Computed values

[EV93] Na2H4ScO4Cl (space group P4/nmm, no. 129), on the lattice of Na2H4AlO4Cl: direction-averaged optical dielectric constant = 2.511, n_avg (long-wavelength limit, mean over directions) = 1.585, Δn (ne − no) = -0.026
[r2SCAN] Fr4Au4Se3S (space group Imm2, no. 44): direction-averaged optical dielectric constant = 4.282, n_avg (long-wavelength limit, mean over directions) = 2.069
[r2SCAN] Sc2InAl2N5 (space group C2/m, no. 12): direction-averaged optical dielectric constant = 7.040, n_avg (long-wavelength limit, mean over directions) = 2.653
[HLE16] Zn2SnSiO6 (space group R3, no. 146): direction-averaged optical dielectric constant = 3.467, n_avg (long-wavelength limit, mean over directions) = 1.862, Δn (ne − no) = -0.076
[PBEsol] Sr6SSe3Te2 (space group C2/m, no. 12): direction-averaged optical dielectric constant = 5.638, n_avg (long-wavelength limit, mean over directions) = 2.374
[r2SCAN] Mg2GeSiP4 (space group I-4, no. 82): direction-averaged optical dielectric constant = 8.075, n_avg (long-wavelength limit, mean over directions) = 2.842
[r2SCAN+D3(BJ)] GaSbO4 (gallium antimonate) (space group P2/c, no. 13): direction-averaged optical dielectric constant = 4.179, n_avg (long-wavelength limit, mean over directions) = 2.044
[r2SCAN] BaSrCaF6 (space group Imm2, no. 44): direction-averaged optical dielectric constant = 2.225, n_avg (long-wavelength limit, mean over directions) = 1.492; vs observed: BaSrCaF6 (alloy, Fm-3m): refractive index = 1.4527 (at 633 nm, prism refractometer)
[LDA] orthorhombic perovskite potassium niobate, +0.8% biaxial strain in the (010) plane: direction-averaged optical dielectric constant = 5.359, n_avg (long-wavelength limit, mean over directions) = 2.315; vs observed: unstrained KNbO3 (Amm2): electronic permittivity = 4.69, refractive index = 2.3
[r2SCAN] Cd3AsBr3 (space group Pm, no. 6) (remark: doubtful): direction-averaged optical dielectric constant = 4.638, n_avg (long-wavelength limit, mean over directions) = 2.154
[r2SCAN+D3(BJ)-ATM] yavapaiite-type SrGeP2O8 (space group C2/m, no. 12): direction-averaged optical dielectric constant = 2.803, n_avg (long-wavelength limit, mean over directions) = 1.674
[PBEsol] LiAgGa2Se4 (space group I-42m, no. 121) (remark: doubtful): direction-averaged optical dielectric constant = 7.691, n_avg (long-wavelength limit, mean over directions) = 2.773
[PBEsol] CsRb2AuF4 (space group Imm2, no. 44) (remark: doubtful): direction-averaged optical dielectric constant = 2.791, n_avg (long-wavelength limit, mean over directions) = 1.671
[HLE16] CaP4 (space group P2_1/c, no. 14): direction-averaged optical dielectric constant = 6.722, n_avg (long-wavelength limit, mean over directions) = 2.593
[PBEsol] CsO4I (space group I4_1/amd, no. 141): direction-averaged optical dielectric constant = 2.674, n_avg (long-wavelength limit, mean over directions) = 1.635, Δn (ne − no) = 0.001